Calculations on C9H12BNO4 (space group P2_1, monoclinic) with r2SCAN+rVV10 yield a ΔE_hull of 143 meV/atom, an energy of cohesion of 4.95 eV atom⁻¹ and a ρ of 1.59 g cm⁻³.
With r2SCAN meta-GGA, we obtain for Ba(IO3)2·H2O (space group C2/c, monoclinic) a ΔE_hull of 0.0 meV/atom, an energy of cohesion of 3.54 eV atom⁻¹, a ρ of 4.66 g cm⁻³ and a SOC-corrected formation energy of -1.105 eV atom⁻¹. Experimentally, it has a density of 4.657 g/cm³ and a formation enthalpy of -1322 kJ/mol for BaH2I2O7 (compiled standard thermodynamic table).
Calculations on Rb2Ge3Br8 (space group C2/m, monoclinic) with r2SCAN+rVV10 yield a ΔE_hull of 61 meV/atom, an energy of cohesion of 2.96 eV atom⁻¹ and a ρ of 3.77 g cm⁻³.
Calculations on C5H7Cl4N2Sb (space group P21/c) with r2SCAN+rVV10 yield a ΔE_hull of 129 meV/atom, an energy of cohesion of 4.25 eV atom⁻¹, a ρ of 2.26 g cm⁻³ and a SOC-corrected formation energy of -0.433 eV atom⁻¹.
With r2SCAN meta-GGA, we obtain for K2PdO3 (space group P6_3/mcm, hexagonal) a ΔE_hull of 0.0 meV/atom, an energy of cohesion of 3.52 eV atom⁻¹ and a ρ of 4.41 g cm⁻³. Experimentally, K2PdO3 (orthorhombic) has a density of 3.6 g/cm³ (single crystal, X-ray density, X-ray diffraction).
Calculations on Fr6H5F (space group C2/m) with r2SCAN+rVV10 yield a ΔE_hull of 1 meV/atom, a ρ of 5.92 g cm⁻³ and a SOC-corrected formation energy of -0.664 eV atom⁻¹.
Calculations on Sr3AtO6 (space group R-3, rhombohedral) with r2SCAN meta-GGA yield a ΔE_hull of 0.0 meV/atom, a ρ of 5.40 g cm⁻³ and a SOC-corrected formation energy of -2.043 eV atom⁻¹.
Calculations on TlEuPS4 (space group Pnma, orthorhombic) with r2SCAN+rVV10 yield a ΔE_hull of 0.0 meV/atom, an energy of cohesion of 4.03 eV atom⁻¹, a ρ of 5.00 g cm⁻³ and a SOC-corrected formation energy of -1.058 eV atom⁻¹.
Calculations on HfZrO4 (space group I41md) with r2SCAN meta-GGA yield a ΔE_hull of 52 meV/atom, an energy of cohesion of 7.62 eV atom⁻¹, a ρ of 7.27 g cm⁻³ and a SOC-corrected formation energy of -3.718 eV atom⁻¹.
Calculations on Ag3CuSe2 (space group Ibam) with r2SCAN meta-GGA yield a ΔE_hull of 44 meV/atom, an energy of cohesion of 3.02 eV atom⁻¹ and a ρ of 7.41 g cm⁻³. Experimentally, Ag1.5Cu0.5Se (alloy, fcc, Fm-3m) has a density of 7.95 g/cm³ (523 K, X-ray diffraction).
Calculations on ordered Hg0.75Cd0.25S (space group I-42m, tetragonal) with r2SCAN+rVV10 yield a ΔE_hull of 35 meV/atom, an energy of cohesion of 2.33 eV atom⁻¹, a ρ of 6.87 g cm⁻³ and a SOC-corrected formation energy of -0.351 eV atom⁻¹.
Calculations on TlMnScTe3 (space group Cmcm, orthorhombic) with r2SCAN+rVV10 yield a ΔE_hull of 9 meV/atom, an energy of cohesion of 3.82 eV atom⁻¹, a ρ of 6.40 g cm⁻³ and a SOC-corrected formation energy of -0.868 eV atom⁻¹.